Simulation summary

| crystal | symmetry | case | functional | remark | result | lab value |
|---|---|---|---|---|---|---|
| zinc-blende AlAs | F-43m | -3.6% uniaxial strain along [110] | r²SCAN | - | volume 22.4 Å³/atom | unstrained AlAs (F-43m): volume = 22.67 Å³/atom (diffraction) |
| orthorhombic rubidium manganese bromide (RbMnBr3) | Cmcm | - | r²SCAN+U | - | energy above competing phases 24 meV/atom | - |
| tetragonal InAuPdLaSb | P4/nmm | - | r²SCAN | - | shear modulus 28 GPa; Young's modulus 77 GPa | - |
| ZrSSe | P3m1 | sheet, 3 layers | PBE+D3(BJ) | - | cleavage energy 0.46 J/m2 | - |
| hexagonal hafnium tungsten aluminum carbide (HfWAlC) | P-6m2 | - | GGA-PBEsol | - | lowest optical phonon at the zone centre (negative if imaginary) 57.58 cm⁻¹; resistivity from phonons at 300 K (in the basal plane) 51.13 μΩ cm; resistivity from phonons at 300 K (along c) 97.06 μΩ cm; electrons' mean free path at 300 K 2.563 nm | - |
| rock salt CsCl | - | - | PET-OMAD-S (machine-learned potential) | - | shear modulus (Hill average) 6.56 GPa; Young's modulus (Hill average) 17.12 GPa; elastic constant C11 33.13 GPa; elastic constant C12 5.31 GPa; elastic constant C44 3.76 GPa; Poisson's ratio (Hill average) 0.304 | CsCl (CsCl structure, Pm-3m): Young's modulus = 25.17 GPa (polycrystal, 298 K, Voigt-Reuss-Hill average of single-crystal constants, from single-crystal elastic constants); CsCl (Pm-3m): shear modulus = 10 GPa; CsCl (cubic, Pm-3m): Poisson's ratio = 0.27 (293 K, polycrystal average from single-crystal data) |
| triclinic Ge(AsO4)(OH)·H2O | P-1 | - | r²SCAN+rVV10 | - | formation energy -1.34 eV/atom | - |
| tetragonal MgCu2SiSe4 | I-4 | - | r²SCAN | - | least direct gap in r2SCAN, from whose bands the model starts 1.36 eV | - |
| tetragonal barium copper mercury oxide (Ba2CuHgO4) | P4/mmm | - | r²SCAN | - | formation energy -1.83 eV/atom | - |
| trigonal Al2InP2As | P3m1 | - | revPBE+D3(BJ) | - | volume 22.3 Å³/atom | - |
| monoclinic intermetallic WNbMo2 | P2/m | - | GGA-PBEsol | without LO-TO splitting | highest zone-center phonon 262 cm-1 | - |
| monoclinic InSb2Se4Br | C2/m | - | HSE06+D3 | - | calculated least direct gap 1.63 eV; density 6.00 g/cm³; energy above competing phases -7 meV/atom | band gap = 1.35 eV (UV-vis diffuse reflectance) |
| ZrBr2Cl2 | Cmmm | - | HSE | - | calculated band gap 2.71 eV | - |
| orthorhombic BaO2H2 | P2_12_12_1 | - | GGA-PBE | - | formation energy -1.78 eV/atom | BaO2H2 (phase not stated): formation enthalpy = -944.7 kJ/mol (298 K) |
| CsLuGeO4 | Pnma | - | HSEsol | - | volume 21.3 Å³/atom | - |
| Ag2AlGaTe4 | I-4 | - | GGA-PBEsol | - | hole mass (harmonic mean over directions) 0.159 m_e; shear modulus (Hill average) 17.83 GPa; Young's modulus (Hill average) 47.76 GPa; highest zone-centre vibration of the computed cell 297.8 cm⁻¹; energy of mixing from AgGaTe2 and AgAlTe2 in the I-42d structure 0.956 meV/atom; Poisson's ratio (Hill average) 0.340 | - |
| tetragonal vanadium niobium carbide (VNbC) | I-4m2 | - | GGA-PBEsol | - | lowest optical phonon at the zone centre (negative if imaginary) 180.6 cm⁻¹ | - |
| tetragonal Bi2C2O10S | P-42_1m | - | r²SCAN | - | electronic permittivity 3.00; lowest optical vibration at Γ 19 cm⁻¹; highest vibration at Γ, with the longitudinal shift 1564 cm⁻¹ | - |
| half-Heusler PtMgSb | - | - | LDA | - | density of states within about 0.2 eV of the Fermi level 0.402 states/eV per atom; mean Fermi velocity 8.167 10⁵ m/s; shear modulus (Hill average) 38.77 GPa; Young's modulus (Hill average) 104.0 GPa; elastic constant C11 155.2 GPa; elastic constant C12 86.09 GPa | - |
| cubic intermetallic Hf2TcRh | Fm-3m | - | r²SCAN | - | resistivity at 300 K 9.8 μΩ cm | - |
| cubic HfGe2N4 | Fd-3m | - | vdW-DF-C09 | - | electron effective mass 0.66 m_e | - |
| LiBaCaAu | Pmmn | - | GGA-PBE | - | density 4.76 g/cm³; energy above competing phases 19 meV/atom; cohesive energy 2.54 eV/atom; states at Fermi level 0.59 per eV per atom | - |
| cubic TlNa2SbS3 | P2_13 | - | HSE | - | calculated band gap 2.41 eV | - |
| monoclinic Li47N11Te7 | Cm | gap: HSE06 | the Bethe-Salpeter equation (on r²SCAN's bands) | - | binding energy of the lowest singlet exciton by the Bethe-Salpeter equation 0.281 eV; height of the first bright exciton above the lowest singlet 162 meV; separation of the lowest singlet from the first that isn't dark 162 meV; total oscillator strength of the first bright exciton 0.15 per nm³; best-polarised oscillator strength of the first bright exciton 0.5 per nm³; height of the lowest singlet exciton above the lowest triplet 14.7 meV | - |